At the r2SCAN+D3(BJ) level, AsOF [No. 2] (at a pressure of 8 GPa) shows a calculated energy band gap of 4.32 eV.
According to HSEsol, FeGaSi [No. 216] (in the FeGaGe lattice) has a calculated energy band gap of 0.00 eV.
According to DFT (r2SCAN), Mn3N [P6322] (remark: not the ground state) has a calculated energy band gap of 0.00 eV.
At the hybrid DFT (HSE06) level, MnScO3 [No. 9] shows a calculated energy band gap of 2.52 eV.
According to hybrid DFT (HSE06), In3Ga2Sb5 [I-4m2] (+3% shear strain between [110] and [001]) has a calculated energy band gap of 0.21 eV.
According to DFT (r2SCAN), MgWN2 [No. 186] has a calculated energy band gap of 0.39 eV.
At the hybrid DFT (HSE06) level, Bi4Se2S [No. 166] shows a calculated energy band gap of 0.00 eV.
According to hybrid DFT (HSE06), C8H12N2NiO4S2 [No. 4] has a calculated energy band gap of 5.01 eV.
At the GW (G0W0 from r2SCAN) level, beta-silicon nitride shows a calculated energy band gap of 6.74 eV. When Si3N4 (amorphous) is measured, the band gap is 5.0 eV (298 K).
According to hybrid DFT (HSE06), RbSmO2 [No. 166] (remark: 4f levels left out) has a calculated energy band gap of 4.93 eV.
At the hybrid DFT (HSE06) level, half-Heusler LiCdP [F-43m] (on the r2SCAN structure) shows a calculated energy band gap of 1.40 eV. As measured, LiCdP (F-43m) has a band gap of 1.3 eV (half-Heusler).
According to hybrid DFT (HSE06), Mg30HgZnSe31 [No. 8] has a calculated energy band gap of 2.37 eV.
According to hybrid DFT (HSE06), a ZrRh8Sb2(001) slab [No. 71] (12.1 Å thick film) has a calculated energy band gap of 0.00 eV.
According to DFT (r2SCAN), Sm5Rh4 [Pnma] (remark: 4f levels left out) has a calculated energy band gap of 0.00 eV.
At the hybrid DFT (HSE06) level, Cs3WMoN5 [No. 161] shows a calculated energy band gap of 2.32 eV.
According to sX-LDA, Ca2MgNBi [No. 123] has a calculated energy band gap of 0.00 eV.
At the DD-r2SCANH level, orthorhombic CaTiO3 [Pnma] shows a calculated energy band gap of 4.32 eV. Experimentally, it has a band gap of 3.5 eV (orthorhombic perovskite).
According to hybrid DFT (HSE06), Ag4P3Se4 [No. 2] has a calculated energy band gap of 1.90 eV.
According to hybrid DFT (HSE06), Ba2AmTeO6 [R-3] has a calculated energy band gap of 1.31 eV.
At the hybrid DFT (HSE06) level, GdAg8Hg15BeB7Se32 [No. 3] shows a calculated energy band gap of 0.86 eV.
At the hybrid DFT (HSE06) level, LaSiTe3 [P21/c] shows a calculated energy band gap of 2.03 eV.
At the hybrid DFT (HSE06) level, MgVO3 [No. 63] ([001] axis strained by -3%, remaining dimensions unchanged) shows a calculated energy band gap of 4.10 eV.
At the HSE12s+SOC level, Co2AlGe2 [No. 164] shows a calculated energy band gap of 0.00 eV.
According to hybrid DFT (HSE06), Sr6As2NS [No. 14] has a calculated energy band gap of 0.00 eV.
At the GW (G0W0 from r2SCAN) level, Ga2S3 (gallium(III) sulfide) [No. 166] shows a calculated energy band gap of 1.15 eV. Experiment gives Ga2S3 (Cc) a band gap of 3.2 eV.
At the hybrid DFT (HSE06) level, In8As7P [F-43m] shows a calculated energy band gap of 0.53 eV.
According to DFT (r2SCAN), Ba4Fe4O11 [No. 1] has a calculated energy band gap of 0.82 eV.
At the DD-r2SCANH level, Ga5P3Se3 [No. 25] shows a calculated energy band gap of 1.75 eV.
At the DFT (r2SCAN) level, GdF3 [Pnma] shows a calculated energy band gap of 6.29 eV. Measurements on GdF3 (Pnma) find a band gap of 11.0 eV (film).
At the r2SCAN+rVV10 level, RbK2Br3 [No. 71] shows a calculated energy band gap of 4.96 eV.
According to MS0, an Y8FeGa2(100) slab [No. 12] (8.5 Å thick film) has a calculated energy band gap of 0.00 eV.
At the hybrid DFT (HSE06) level, Sn8Te7Se [R3m] shows a calculated energy band gap of 0.00 eV.